Computed values

formula & space group & method & remark & result & experiment \\
\hline
Pt3Rh & Pm-3m & PBEsol+DMFT & - & Sommerfeld constant 20.628 mJ/(mol K²) & - \\
Rb2CuBr3Cl & Amm2 & PBEsol+DMFT & not the ground state & Sommerfeld constant 12.117 mJ/(mol K²) & - \\
PdO2F5 & P1 & PBEsol+DMFT & - & Sommerfeld constant 37.104 mJ/(mol K²) & - \\
RuGa2 & I4/mmm & r2SCAN & - & softest optical mode frequency at q = 0 (negative if unstable) 175.9 cm^-1; average linear thermal expansion coefficient at room temperature 10.07 ×10⁻⁶ K⁻¹; linear thermal expansion coefficient perpendicular to the c axis at room temperature 8.989 ×10⁻⁶ K⁻¹; linear expansion coefficient α_∥c at room temperature 12.23 ×10⁻⁶ K⁻¹; heat-capacity-weighted average of the mode Grüneisen parameters at room temperature 1.974; isobaric heat capacity C_p at room temperature 71.40 J/(mol K) & RuGa2 (Fddd): heat capacity = 72.15 J/(mol K) (polycrystal, 300 K, laser flash) \\
La2PdGa3Ge4 & P-4m2 & r2SCAN & - & ΔE_hull 108 meV atom⁻¹; cohesive energy per atom 4.14 eV per atom; N(E_F) 0.29 per eV per atom; bare Sommerfeld coefficient 6.8 mJ/(mol K²); density 7.13 g cm⁻³ & - \\
MnAl3 & P42/mnm & r2SCAN & - & ΔE_hull 90 meV atom⁻¹; cohesive energy per atom 3.63 eV per atom; N(E_F) 0.10 per eV per atom; bare Sommerfeld coefficient 0.92 mJ/(mol K²); density 3.47 g cm⁻³ & MnAl3 (phase not stated): density = 3.896 g/cm³ (X-ray) \\
TaNiTe5 & Cmcm & r²SCAN+rVV10 & - & Cv (T = 50 K) 72.1 J/(mol K); Cv (T = 100 K) 130.9 J/(mol K); Cv (T = 200 K) 161.0 J/(mol K); Cv (T = 298 K) 168.0 J/(mol K); Cv (T = 600 K) 172.9 J/(mol K); Cv (T = 1000 K) 174.3 J/(mol K) & - \\
AgSF & P-1 & r2SCAN & - & ΔE_hull 76 meV atom⁻¹; cohesive energy per atom 2.97 eV per atom; N(E_F) 0.14 per eV per atom; bare Sommerfeld coefficient 0.99 mJ/(mol K²); density 5.15 g cm⁻³ & - \\
Ba3Mg20In14 & Pm-3m & r2SCAN & - & ΔE_hull 0.0 meV atom⁻¹; cohesive energy per atom 2.28 eV per atom; N(E_F) 0.38 per eV per atom; bare Sommerfeld coefficient 32.9 mJ/(mol K²); density 4.47 g cm⁻³ & - \\
Ca4FeO5 & C2/m & r²SCAN+U & - & Cv (T = 50 K) 21 J/(mol K); Cv (T = 100 K) 85 J/(mol K); Cv (T = 200 K) 173 J/(mol K); Cv (T = 298 K) 209 J/(mol K); Cv (T = 600 K) 238 J/(mol K); Cv (T = 1000 K) 245 J/(mol K) & - \\
V2Se3 & C2/m & PBEsol+DMFT & - & Sommerfeld constant 5.090 mJ/(mol K²) & - \\
Cu5GaP & P4/mmm & r2SCAN & - & ΔE_hull 72 meV atom⁻¹; cohesive energy per atom 3.75 eV per atom; N(E_F) 0.29 per eV per atom; bare Sommerfeld coefficient 4.76 mJ/(mol K²); density 7.80 g cm⁻³ & - \\